{"formula": "hexagonal rubidium manganese trichloride", "sg": "P6_3/mmc, hexagonal", "xc": "r²SCAN+U+rVV10", "me* in the ab plane [m_0]": 6.7}
{"formula": "GaAlP2", "sg": "P-4m2, tetragonal", "case": "at 3 gigapascals", "xc": "TM", "atomic volume [A^3/atom]": 19.6}
{"formula": "Na3Tl2NiO6", "sg": "C2/m, monoclinic", "xc": "r²SCAN+U", "Tl 6s orbital occupancy per atom": 0.8, "DOS-weighted average of E − E_VBM over occupied Tl 6s states [eV]": -5.44, "Tl 6p orbital occupancy per atom": 0.7, "DOS-weighted average of E − E_VBM over occupied Tl 6p states [eV]": -3.12, "Ni 3d orbital occupancy per atom": 8.1, "DOS-weighted average of E − E_VBM over occupied Ni 3d states [eV]": -3.22}
{"formula": "LaNbB4", "sg": "P6/mmm", "xc": "DFT (r2SCAN)", "worst-axis ρ0λ [×10⁻¹⁶ Ω m²]": 30.5}
{"formula": "Y3BeCrS7", "sg": "P6_3, hexagonal", "xc": "r²SCAN shifted to the HSE06 gap", "index of refraction at 589 nm for light polarized perpendicular to the c-axis": 2.84, "RI at 589 nm (along c)": 2.99}
{"formula": "BaCa2MnCl8", "sg": "P2/m, monoclinic", "xc": "r²SCAN+U+rVV10", "depth of the other spin channel's band edge below the valence band maximum [eV]": 0.60, "opposite-spin CBM relative to the overall CBM [eV]": 0.03}
{"formula": "RbLaSnS4", "sg": "P2_1/m, monoclinic", "xc": "r²SCAN+rVV10 shifted to the HSE06 gap", "energy at which direct absorption first reaches 1 per micrometre [eV]": 3.33, "calculated onset energy in excess of the band gap Eg [eV]": 0.26, "energy at which direct absorption first reaches 10 per micrometre [eV]": 4.04, "direct optical absorption coefficient α at λ = 589 nm [per μm]": 0.00, "ideal solar conversion efficiency of a 0.5 micron thick PV cell without phonon-assisted absorption [%]": 1.9}
{"formula": "Rb3K2NpS6", "sg": "C2/m", "xc": "hybrid DFT (HSE06)", "calculated direct band gap [eV]": 1.86, "calculated electronic band gap Eg with SOC included [eV]": 1.51, "calculated min. direct gap (incl. SOC) [eV]": 1.52}
{"formula": "MgAl2Se4", "sg": "R-3m, rhombohedral", "case": "Al-on-Se antisite (Al(Se)), Wyckoff position 6c at (0, 0, 0.12), growth conditions giving the defect its lowest formation energy", "xc": "r²SCAN+rVV10 with HSE06 band edges", "remark": "further charges may be stable", "formation energy at the VBM for charge state +1 [eV]": 1.64, "formation energy at the VBM for charge state -1 [eV]": 3.86, "formation energy at the VBM for charge state -2 [eV]": 6.01, "formation energy at the VBM for charge state -3 [eV]": 8.49}
{"formula": "cubic Laves phase YCo2", "case": "(110)-oriented surface, terminated by half a layer of Co, with YCo beneath", "xc": "DFT (r2SCAN)", "local magnetic moment of the topmost Co atoms [Bohr magnetons]": 1.92, "local magnetic moment of the topmost Y atoms [Bohr magnetons]": 0.23}
{"formula": "MgCdHg2Te4", "sg": "P-42m, tetragonal", "xc": "vdW-DF3-opt2", "bulk elastic modulus [GPa]": 38}
{"formula": "Zn2AlO2N", "sg": "Cmc2_1, orthorhombic", "xc": "DFT (r2SCAN)", "rigidity modulus [GPa]": 66, "elastic modulus [GPa]": 175}
{"formula": "ScCoSb", "sg": "F-43m, cubic", "xc": "DFT (r2SCAN)", "fractional change in magnetic moment per fractional change in volume": 4.74, "bulk modulus (K) [GPa]": 92.5}
{"formula": "MgScIr4Ga2", "sg": "P4/mmm", "case": "Sn substituting for Ga (site 2 of 2), 12.5% Sn", "xc": "DFT-PBEsol", "mean density of states in a window of roughly ±0.4 eV centred on EF [states/eV per atom]": 0.177}
{"formula": "Ca2Cu3Ga6", "sg": "R-3c", "xc": "r²SCAN-L", "atomic volume [A^3/atom]": 17.4}
{"formula": "Mg5Li", "sg": "P-62m, hexagonal", "xc": "DFT-PBEsol", "out-of-plane (c-axis) ρλ product [10⁻¹⁶ Ω m²]": 11.25}
{"formula": "Dy11Ni4In9", "sg": "Cmmm, orthorhombic", "xc": "DFT (r2SCAN)", "atomic volume [A^3/atom]": 23.3}
{"formula": "Mg6Hf2ZrIn3", "sg": "C2/m", "case": "at 6 GPa", "xc": "MACE-MPA-0 (machine-learned potential)", "min. optical phonon freq. at Γ (imag. as negative) [1/cm]": 74.63}
{"formula": "Pd9PtGa2", "sg": "P4/mmm", "xc": "DFT (r2SCAN)", "N(EF) including spin-orbit coupling [per eV per atom]": 0.89}
{"formula": "AlAs", "case": "Ag migration by the interstitial mechanism, zinc-blende, charge +1", "xc": "hybrid DFT (HSE06)", "Em (3D) [eV]": 0.34}
{"formula": "Li2Tl2GeTe4", "sg": "Ibam, orthorhombic", "xc": "HSEsol", "calculated bandgap energy [eV]": 0.86}
{"formula": "CrNb3C2N2", "sg": "P3m1", "xc": "HSE12+SOC", "calculated bandgap energy [eV]": 0.00}
{"formula": "interface between molybdenum(110) and zinc metatitanate (10−14)", "xc": "r²SCAN+rVV10", "interface spacing [Å]": 1.40}
{"formula": "Ga3AlSbAs3", "sg": "Pm, monoclinic", "xc": "PET-OMat-S (machine-learned potential)", "atomic volume [A^3/atom]": 25.2}
{"formula": "Sr3MoO6", "sg": "P2_1/c, monoclinic", "xc": "DD-r²SCANH", "calculated Eg^dir [eV]": 4.598}
{"formula": "ZnGa4As4S", "sg": "R3m, rhombohedral", "xc": "HSE06 with spin–orbit coupling", "intrinsic conductivity normalised by the relaxation time τ at 900 K [×10¹⁸ per Ω m s]": 0.00087}
{"formula": "CuNbO3", "sg": "C2/m, monoclinic", "xc": "Boltzmann equation in the hybrid HSE06", "off-diagonal share of the phonon thermal conductivity at 300 K calculated with HSE06 [%]": 17.62, "HSE06 Boltzmann-transport lattice thermal conductivity anisotropy (highest/lowest direction) at 300 K": 2.52, "lattice thermal conductivity along the least conductive direction at 300 K (BTE, HSE06) [W/(m·K)]": 1.70, "mode-averaged phonon linewidth normalized by frequency at 300 K with the HSE06 hybrid functional [%]": 4.0, "HSE06-BTE ⟨κl⟩ at 300 K [W/(m·K)]": 2.68}
{"formula": "PbF4", "sg": "I4/mmm", "case": "+1% biaxial strain in the (001) plane", "lab value": "unstrained PbF4 (I4/mmm): volume = 14.48 Å³/atom (diffraction)", "xc": "rev-vdW-DF2", "atomic volume [A^3/atom]": 15.3}
{"formula": "Lu2TiO5", "sg": "Cmcm, orthorhombic", "case": "hole-type charge carriers", "xc": "r²SCAN with spin–orbit coupling", "thermoelectric power (TEP) at 900 K with doping of 1e+18 per cubic centimetre [μV K⁻¹]": 770, "thermoelectric power (TEP) at 900 K with doping of 1e+19 per cubic centimetre [μV K⁻¹]": 572, "thermoelectric power (TEP) at 900 K with doping of 1e+20 per cubic centimetre [μV K⁻¹]": 374, "thermoelectric power (TEP) at 900 K with doping of 1e+21 per cubic centimetre [μV K⁻¹]": 181}
{"formula": "interface between magnesium(0001) and TiO2-terminated strontium titanate (001)", "xc": "r²SCAN+rVV10", "interface spacing [Å]": 1.61}
{"formula": "MgPtTe", "sg": "F-43m, cubic", "xc": "DFT (r2SCAN)", "average net Bader charge per Mg atom [e]": 1.64, "average net Bader charge per Pt atom [e]": -1.43, "average net Bader charge per Te atom [e]": -0.21}
{"formula": "Li5BS4", "sg": "Pmmn", "xc": "r²SCAN with spin–orbit coupling", "spin-orbit-induced spin splitting in the valence band [meV]": 0.00, "linear-in-k valence-band spin-splitting parameter [eV Å]": 0.00, "spin-splitting energy ΔE (CB) [meV]": 0.00, "spin-splitting coefficient αCB [eV Å]": 0.00}